Calculated properties

CuGa₅O₈ in F4̄3m; PBEsol+D3(BJ); calculated band gap: 0.00 eV
Sc₂S₃ in Fddd, under biaxial strain of +2.4% in the (001) plane; DFT-r2SCAN; calculated band gap: 1.37 eV; vs measured: unstrained Sc2S3 (Fddd): band gap 2.8 eV
Ru6Al5P in Immm; DFT-HSE06; calculated band gap: 0.00 eV
B₅P₂AsSb₂ in C2; DFT-PBEsol; calculated band gap: 0.98 eV
CsRbTe2 in Pmc21, +2% biaxial strain in the (001) plane, other dimensions held; vdW-DF-cx; calculated band gap: 1.03 eV
Ra₂Am(BO₃)₂ in C2/m; DFT-r2SCAN; calculated band gap: 0.00 eV
C₁₂H₁₄MoO₃Si in P1̄; DFT-HSE06; calculated band gap: 3.73 eV
Pb₂MnUO₆ in C2/m; DFT-HSE06; calculated band gap: 2.17 eV
Na2Ni(CO3)2 in R-3; DFT-HSE06; calculated band gap: 5.15 eV
wurtzite HgTe, keeping the CdTe lattice; DFT-PBEsol; calculated band gap: 0.00 eV; vs measured: unstrained HgTe (phase not stated): band gap 0.0 eV (zero-gap material)
calcite-type VBO3 in R-3c; DFT-HSE06; calculated band gap: 2.81 eV
InTaO₃ in Fd3̄m; r2SCANh; calculated band gap: 0.00 eV
YAgSn2Se4 in P2/m; DFT-HSE06; calculated band gap: 0.93 eV
Ba₃SrGa₄Si₄ in P6̄m2, ε = -2.25% along [0001], all other strain components zero; DFT-PBEsol; calculated band gap: 0.00 eV
GeBi₂Te₄ in R3̄m, ε = -3.6% along [112̄0], all other strain components zero; DFT-HSE06; calculated band gap: 0.83 eV; vs measured: unstrained GeBi2Te4 (R-3m): band gap 0.2 eV
C₁₀H₁₈Br₂N₄S₂Sn in P1̄, uniaxially strained by +1.2% along [010]; optB88-vdW (remark: doubtful: the cells may differ in a second way, such as a distortion that only some of them made, so their differences needn't come from the stated change); calculated band gap: 3.54 eV
ScGeTe₃ in R3̄; DFT-HSE06; calculated band gap: 1.13 eV
rutile ZnF₂ in P4₂/mnm; DFT (LDA); calculated band gap: 3.46 eV; vs measured: band gap 7.0 eV
CsNaC₂ in Pbcm; DFT-HSE06; calculated band gap: 4.55 eV
V₅Mo₂ in I4/mmm, keeping the Ta₅Mo₂ lattice; OFR2; calculated band gap: 0.00 eV
EuI2F in P63/mmc; DFT-HSE06; calculated band gap: 0.00 eV
BaSrCuP₂ in Cmc2₁, under biaxial strain of +1% in the (001) plane; DFT-HSE06; calculated band gap: 0.00 eV
Cs₄FeSbCl₁₂ in P4/mmm; DFT-HSE06; calculated band gap: 1.77 eV
(010)-oriented Ga₅PAs₃Sb surface in Imm2, 4.0-Å-thick slab; DFT-PBEsol; calculated band gap: 0.93 eV
ZnHf(SO₄)₃ in R3c; DFT-r2SCAN; calculated band gap: 5.38 eV
LaSeO3F in P-1, -3% uniaxial strain along [001]; M08-SO; calculated band gap: 8.41 eV
NaCr(SeO₄)₂ in C2/m; DFT-r2SCAN; calculated band gap: 2.69 eV
Cu₄TeSe₅ in Pmmn; DFT-r2SCAN; calculated band gap: 0.00 eV
CrFe₂Ni in I4/mmm; DFT-r2SCAN; calculated band gap: 0.00 eV
GaAlAs₂ in Pmm2; vdW-DF2; calculated band gap: 1.04 eV
GaIn4N5 in I-4m2; DFT-HSE06; calculated band gap: 0.79 eV; vs measured: Ga0.2In0.8N (alloy, P63mc): band gap 0.98 eV (film, 10 K, photoluminescence)
Zr₂InN MAX phase, uniaxially strained by +0.5% along [0001]; DFT-PBEsol; calculated band gap: 0.00 eV